Rb2Pt3US6 (No. 69) was studied in r²SCAN, where its calculated min. direct gap equals 0.50 eV.
LiSbSeS (Cc) was studied in r²SCAN, where its calculated min. direct gap equals 0.28 eV and its calculated band gap with SOC equals 0.12 eV.
molybdite (molybdenum trioxide) (lattice parameters and atomic positions from r2SCAN+rVV10) was studied in mBJ, where its calculated min. direct gap equals 3.52 eV. As measured, MoO3 (orthorhombic alpha-MoO3, Pnma) has a smallest direct gap of 3.2 eV (nanostructure, diffuse reflectance spectroscopy).
KPbPdF6 (No. 74) was studied in HSE, where its calculated min. direct gap equals 3.08 eV.
Mn2Sn3O8 (No. 186) was studied in r2SCAN+U, where its calculated min. direct gap equals 0.99 eV.
Within HSE, lithium lutetium silicate (LiLuSiO4) (No. 62) is found to have a calculated min. direct gap of 6.61 eV, a calculated band gap with SOC of 6.61 eV and a calculated smallest direct gap including spin–orbit coupling (SOC) of 6.61 eV.
Within HSE, LuTaO4 (I41/a) is found to have a calculated min. direct gap of 6.16 eV, a calculated band gap with SOC of 6.03 eV and a calculated smallest direct gap including spin–orbit coupling (SOC) of 6.14 eV.
Within HSE, Li2Ba2RuO6 (No. 12) is found to have a calculated min. direct gap of 1.13 eV.